{"compound": "wurtzite aluminum nitride", "system": "complex of Ti at the Al position and Ga at the Al position", "method": "PBE0", "ε(+1/0) − Ev [eV]": 3.96, "ε(0/−1) − Ev [eV]": 5.36}
{"compound": "Ag4Mg4La5", "space_group": "I4/m", "method": "r2SCAN", "minimum Mg–Ag interatomic distance [Å]": 2.77, "minimum La–Ag interatomic distance [Å]": 3.10}
{"compound": "TiTaSi", "space_group": "P4/nmm", "method": "PBEsol", "N(E) within ~0.2 eV of EF [states/eV per atom]": 0.547}
{"compound": "troilite (FeS)", "space_group": "P-62c", "method": "r2SCAN", "Pugh's ratio B/G": 2.88, "longitudinal speed of sound [km/s]": 5.06, "shear-wave speed cs [km/s]": 2.47, "mean acoustic wave velocity [km/s]": 2.77, "ΘD [K]": 334, "minimum phonon thermal conductivity [W m⁻¹ K⁻¹]": 0.91, "measured": "FeS (tetragonal anti-PbO type, P4/nmm): Debye temperature = 257 K (single crystal, calorimetric, relaxation calorimetry)"}
{"compound": "PtZr2HfSe8", "space_group": "P2/m", "method": "LDA", "cell volume per atom [Å3/atom]": 23}
{"compound": "ordered In0.25Ga0.75P0.25Sb0.75", "space_group": "P3m1", "system": "uniaxial strain ε = +2% along [0001]", "method": "GAM", "cell volume per atom [Å3/atom]": 31}
{"compound": "AlAuNb4", "space_group": "Cmmm", "method": "r2SCAN", "reflectance at 450 nm [%]": 52, "reflectance at 550 nm [%]": 54, "reflectance at 633 nm [%]": 60, "reflectance at 650 nm [%]": 61}
{"compound": "Ni2Co6Ru", "space_group": "Immm", "method": "GAM", "remark": "doubtful: it includes the strain energy of another functional's geometry", "heat of formation [eV per atom]": 0.1}